PbCl2-type barium bromochloride / r²SCAN+rVV10 / E_hull 82 meV/atom / cohesion energy 4.42 eV/atom / density ρ 4.33 g/cm³; vs expt.: BaBrCl (Pnma): density 4.5 g/cm³ (Eu-doped)
ScZn17Al (space group R3m) / r²SCAN / mean imaginary part of the interband dielectric function from 800 to 2500 nm 77
FrSb2Se4 (space group P-1) / r²SCAN+rVV10 / electric field gradient V_zz at Fr -11.8 ×10²¹ V/m² / Fr-site field-gradient asymmetry parameter 0.28
MnNi4Pt (space group Cmmm) / r²SCAN with spin–orbit coupling / spin magnetisation 1.14 T
P63mc CdS(11-20) on I-42d CuInS2(101) / r²SCAN+rVV10 with dielectric-dependent hybrid r²SCAN band edges (remark: this method missed its lab check) / valence band step from CuInS2 to CdS -1.32 eV / conduction band step from CuInS2 to CdS 0.24 eV; vs expt.: the interface of CdS with CuInS2 (chalcopyrite): valence band offset 0.6 eV (in size, XPS)
Ga2Al2N3As (space group P3m1) / PET-MAD-S 1.6 (machine-learned potential) (remark: without LO-TO splitting) / highest phonon wavenumber at q = 0 (without LO–TO splitting) 705 cm-1
BaSr10Ca6 (space group P-31m) / r²SCAN / n(Ba 5p) per atom summed over filled states 6.0 / band center ε_5p − E_F of occupied Ba states -14.67 eV
ordered In0.4Al0.6P (space group I-4m2) / vdW-DF3-opt2 / calculated energy gap 1.35 eV
Ti2IrPt (space group P4/mmm) / r²SCAN / ratio of absorption cross-section to particle volume for a small sphere suspended in water at wavelengths of 400 to 700 nm 11 μm²/μm³ / ratio of absorption cross-section to particle volume for a small sphere suspended in water at wavelengths of 700 to 1350 nm 5.1 μm²/μm³
gold diantimonide (space group Pnnm) / r²SCAN+rVV10 / interband contribution to ε_2 at 0.5 eV 26 / interband contribution to ε_2 at 0.75 eV 23 / interband contribution to ε_2 at 1 eV 31 / interband contribution to ε_2 at 1.25 eV 30 / interband contribution to ε_2 at 1.5 eV 35 / interband contribution to ε_2 at 2 eV 33
Sr5CaAl2O8F2 (space group Fmm2), Ca vacancy / r²SCAN with HSE06 band edges / unpaired electron number in the q = -1 state 1 / unpaired electron number in the q = -2 state 0.00
tellurium(VI) oxide (space group Pnma), at 600 K / r²SCAN / phonon frequency below which 50% of the heat is carried 107 cm-1 / phonon frequency below which 90% of the heat is carried 177 cm-1
NdTiTe3 (space group Pnma) / r²SCAN+rVV10 / ΔE_f -1.26 eV/atom
Zr4Cu3PdAl4 (space group P2/m) / r²SCAN / magnetization M 0.33 Bohr magnetons per atom
C20H18Cl4N8Pd2 (space group P-1) / r²SCAN / r2SCAN band gap without spin-orbit coupling 2.58 eV
NiFeSb2O8 (space group Cmmm) / SevenNet-0 (machine-learned potential) (remark: without LO-TO splitting) / highest phonon wavenumber at q = 0 (without LO–TO splitting) 614 cm-1
ScMgSi (space group I4/mmm) / r²SCAN / n(Sc 3d) per atom summed over filled states 1.9 / band center ε_3d − E_F of occupied Sc states -1.66 eV / n(Si 3p) per atom summed over filled states 3.8 / band center ε_3p − E_F of occupied Si states -2.26 eV
HgF (space group I4/mmm), at 1.5 GPa / HSE06+D3 / volume per atom 18.3 Å³/atom; vs expt.: HgF (I4/mmm) at ambient pressure: volume 18.25 Å³/atom (diffraction)
SnMg5Se4Te2 (space group P3m1) / EV93 / harmonic average of the effective mass of holes over crystal directions 2.112 m0
BaSrAg4Pd2 (space group C2/m), 2 + 2 superlattice / r²SCAN / ΔE_f -0.32 eV/atom
DyYO3 (space group C2) / r²SCAN (remark: 4f levels left out) / calculated energy gap 4.59 eV
Zr4Rh3Cu (space group Pmmm) / r²SCAN / electric field gradient V_zz at Cu -2.64 ×10²¹ V/m² / Cu-site field-gradient asymmetry parameter 0.09 / size of the Cu NMR quadrupolar coupling C_Q 14.0 MHz / highest Cu NQR frequency 7.02 MHz
In3GaP4 (space group P-4m2) / r²SCAN / lowest optical phonon frequency at Γ (imaginary shown as negative) 62.13 cm-1 / direction-averaged lattice contribution to the thermal conductivity at 300 K 40.46 W/(m·K) / lattice thermal conductivity perpendicular to the c axis at 300 K 42.76 W/(m·K) / c-axis component of the lattice thermal conductivity tensor at 300 K 35.86 W/(m·K) / isotopically pure lattice thermal conductivity κ_pure at 300 K, averaged over x, y and z 41.20 W/(m·K)
amorphous In92Hf8 oxide / r²SCAN+rVV10 (remark: a learned potential made the glass) / density ρ 7.158 g/cm³ / Young's modulus 114.440 GPa / average cation coordination number 5.638 / mean bond distance 2.155 Å / formation energy per atom -1.974 eV/atom